Simulation summary

the (100) Al2CaO4 surface (No. 4) was studied in r2SCAN, where its surface formation energy equals 1.39 J/m^2.

Within r2SCAN, IrRh (P4/mmm) is found to have an a of 2.697 Å, a c-axis length of 3.834 Å, a crystallographic density Dx of 17.57 g/cm3 and an average nearest-neighbour interatomic distance of 2.697 Å.

B2ErIr3 (No. 191) was studied in r2SCAN, where its dip position in the reflection spectrum equals 690 nm and its reflectivity at the dip wavelength equals 51 %.

Within r2SCAN+rVV10, ScSe3Y (No. 146) is found to have an average phonon frequency of the Y atoms of 145 cm⁻¹, an average phonon frequency of the Sc atoms of 196 cm⁻¹ and an average phonon frequency of the Se atoms of 138 cm⁻¹.

NbTaTi (No. 107) was studied in PET-OMat-S (machine-learned potential), where its elastic modulus C44 equals 6.11 GPa, its isotropic Poisson ratio (VRH) equals 0.448, its vL (polycrystal) equals 3.873 km/s, its transverse acoustic velocity vT in polycrystalline form equals 1.187 km/s and its θD from the mean sound velocity equals 153.8 K. Experiment gives NbTaTi (alloy, Im-3m) a Debye temperature of 222 K (calorimetric, T³ term of normal-state heat capacity).

AuPd5Sc2 (No. 55) was studied in r2SCAN, where its calculated Eg (with SOC) equals 0.00 eV.

A N_Se center in CdMg2S2Se (No. 36) (in the growth that favours it most) was studied in r2SCAN+rVV10 with HSE06 band edges, where its ΔEf(q = +3) with the Fermi energy at the VBM equals 4.15 eV, its ΔEf(q = +2) with the Fermi energy at the VBM equals 3.47 eV, its ΔEf(q = +1) with the Fermi energy at the VBM equals 3.93 eV, its ΔEf(q = 0) with the Fermi energy at the VBM equals 3.35 eV and its ΔEf(q = -1) with the Fermi energy at the VBM equals 4.34 eV.

CdP2 (No. 33) was studied in HSE06, with r2SCAN's spin-orbit correction, where its calculated cell absorber Eg equals 2.11 eV. Measurements on CdP2 (P43212) find a band gap of 2.02 eV (single crystal, 293 K).

Within HSEsol, AgBaSe3Y (No. 63) is found to have a calculated bandgap of 1.95 eV.

Ba2MnNbO6 (No. 15) was studied in r2SCAN+U shifted to the HSE06 gap, where its static refractive index n(0) equals 2.22, its electronic contribution to the dielectric constant equals 4.95, its refractive index at a wavelength of 589 nm equals 2.34, its static electronic birefringence equals 0.027, its birefringence at 589 nm equals 0.051 and its direct absorption edge (α = 1 μm⁻¹) equals 2.82 eV.

PdPt2Rh (No. 123) was studied in r2SCAN, where its L* (CIELAB colour) equals 90, its CIELAB red-green coordinate a* equals 0.00, its colour coordinate b* equals 3 and its CIELAB chroma C* equals 3.

BeCdGe2P4 (No. 82) was studied in GLLB-SC, where its electron effective mass equals 0.28 m_e.

BeCdAs4 (Pc) was studied in r2SCAN+rVV10, where its crystallographic density Dx equals 5.11 g/cm3, its signed distance to the hull of all other phases (positive above) equals 74 meV/atom and its atomisation energy per atom equals 3.02 eV per atom.

L10 RhMn (P4/mmm) (on the lattice of PtMn) was studied in PBEsol, where its net magnetic moment μ equals 0.00 μ_B/atom.

CrH6Sc2 (No. 225) was studied in r2SCAN, where its energy above the convex hull equals 13 meV/atom, its atomisation energy per atom equals 3.36 eV per atom and its crystallographic density Dx equals 3.51 g/cm3.

HoRb3S6Tm2 (No. 12) was studied in r2SCAN+rVV10 shifted to the HSE06 gap, where its n(589 nm, E ⊥ ab) equals 2.17, its refractive index at 589 nm for light polarized along b equals 2.27 and its real part of the refractive index for E ∥ a at 589 nm equals 2.27.

Mo2Ta6Ti (No. 12) was studied in r2SCAN, where its volume equals 17.4 Å³/atom.

N3Sc2Y (No. 71) (at 600 K) was studied in r2SCAN, where its frequency at 50% cumulative lattice thermal conductivity equals 112 cm⁻¹ and its frequency at 90% cumulative lattice thermal conductivity equals 343 cm⁻¹.

InO4Pu (No. 65) was studied in r2SCAN+U, where its volume equals 13.7 Å³/atom.

BiLa3Se2 (No. 164) was studied in SevenNet-l3i5 (machine-learned potential) (remark: without LO-TO splitting), where its maximum zone-center phonon frequency (no LO-TO splitting) equals 164 cm⁻¹.

Within r2SCAN+SOC, InGeSe3 (P-31m) (remark: The undoped crystal's own electrons and holes change the coefficient by 10 μV/K or more up to 10¹⁸ per cm³ at 900 K, and the second set's often at heavier doping and lower temperature too. Those values hang on the gap, and on giving electrons and holes the same relaxation time. r2SCAN usually makes a gap too narrow. HSE06 gives these bands a gap of 1.38 eV) is found to have an a-axis Seebeck coefficient αa (undoped, T = 600 K) of -735 uV/K, an a-axis Seebeck coefficient αa (undoped, T = 900 K) of -479 uV/K, a c-axis Seebeck coefficient αc (undoped, T = 600 K) of -260 uV/K and a c-axis Seebeck coefficient αc (undoped, T = 900 K) of -198 uV/K.

Rb2S4UY (No. 10) was studied in r2SCAN+rVV10, where its energy above the convex hull equals 4 meV/atom, its atomisation energy per atom equals 5.00 eV per atom, its crystallographic density Dx equals 4.68 g/cm3 and its heat of formation with spin-orbit effects included equals -1.952 eV per atom.

Within r2SCAN, CaMg2MnS4 (No. 139) (at 300 K) is found to have a frequency at 50% cumulative lattice thermal conductivity of 90 cm⁻¹ and a frequency at 90% cumulative lattice thermal conductivity of 251 cm⁻¹.

Mg on Y's site in YB3O6 (Ibam) was studied in DD-RSH-CAM (remark: further charges may be stable), where its (0/-) defect level above the top of the valence band equals 2.36 eV and its (0/-) defect level below the bottom of the conduction band equals 6.78 eV.

Pd5Zn2In (Pbam) was studied in r2SCAN, where its intensity reflection coefficient at 450 nm equals 57 %, its intensity reflection coefficient at 550 nm equals 64 %, its intensity reflection coefficient at 633 nm equals 68 % and its intensity reflection coefficient at 650 nm equals 69 %.

Within r2SCAN, ScHfNi4Ga2 (P-6m2) is found to have an elastic constant C11 of 255 GPa, an elastic constant C12 of 123 GPa, an elastic constant C13 of 96.8 GPa, an elastic constant C33 of 222 GPa and an elastic constant C44 of 55.0 GPa.

Within r2SCAN+rVV10, Co2La5Te2 (No. 63) is found to have a mean atoms-in-molecules (AIM) basin volume for La of 27.3 Å³, a mean atoms-in-molecules (AIM) basin volume for Co of 22.4 Å³ and a mean atoms-in-molecules (AIM) basin volume for Te of 39.5 Å³.

An Yb_Ag center in Ag2S4SiZn (No. 31) (in the growth that favours it most) was studied in r2SCAN with HSE06 band edges (remark: further charges may be stable), where its defect formation energy at mid-gap equals 1.55 eV.

Within r2SCAN, F5Rb2Zn (No. 123) is found to have a rigidity modulus of 14.6 GPa, a modulus of elasticity of 36.7 GPa, a lateral contraction ratio ν of 0.26, a crystallographic density Dx of 3.75 g/cm3, a modulus of hydrostatic compression of 23.7 GPa and an A^U of 1.2.

Cl6Cr2Na (No. 12) was studied in HSE06, where its calculated min. direct gap equals 0.56 eV.

CoGa6Sr2 (No. 12) was studied in r2SCAN, where its formation enthalpy equals -0.33 eV per atom.

Li8Sb2Te (No. 71) was studied in r2SCAN, where its mean net atomic charge of Li from Bader analysis equals 0.87 e, its mean net atomic charge of Sb from Bader analysis equals -2.54 e and its mean net atomic charge of Te from Bader analysis equals -1.86 e.